Calculated properties

| formula | space group | case | theory | remark | result | experiment |
|---|---|---|---|---|---|---|
| cubic perovskite LaGaO3 | - | - | r2SCAN meta-GGA | - | nearest neighbours (Ga–O) 1.94 Å; nearest neighbours (La–O) 2.74 Å | - |
| La4N2Se3 | C2/c | C on N's site | r²SCAN+rVV10 with HSE06 band edges | - | unpaired electrons (charge +3) 0.00; unpaired electrons (charge +2) 1; unpaired electrons (charge +1) 0.00; unpaired electrons (charge -1) 0.00 | - |
| CdCu2O3 | Pmmn, #59 | - | DFT (PBEsol) | - | formation energy -0.75 eV/atom | - |
| C8H6O5Pb | P21/c | - | r²SCAN+rVV10 | - | hole mass (at 8° from a) 11 m_e; hole mass (at 8° from the normal to the ab plane) 18 m_e; hole mass (along b) 29 m_e | - |
| rhombohedral AlF3 | - | - | r²SCAN+D3(BJ)-ATM | - | volume 10.6 Å³/atom | volume = 10.90 Å³/atom (diffraction) |
| Fe3CrSn2(PO4)6 | R3, #146 | - | r²SCAN+U | - | electrons per atom (filled shells, Fe 3d) 5.6; band centre from the valence band top (filled shells, Fe 3d) -7.32 eV; electrons per atom (filled shells, Cr 3d) 4.0; band centre from the valence band top (filled shells, Cr 3d) -3.07 eV; electrons per atom (filled shells, Sn 5s) 1.3; band centre from the valence band top (filled shells, Sn 5s) -4.90 eV | - |
| MgReF6 | R-3, #148 | - | r2SCAN meta-GGA | - | mean electron effective mass 42.00 m_e | - |
| Mg6VO8 | Fm-3m, #225 | - | r²SCAN+U | has imaginary modes | most imaginary phonon frequency -283 cm-1; highest phonon frequency 718 cm-1; highest longitudinal phonon frequency at gamma 712 cm-1 | - |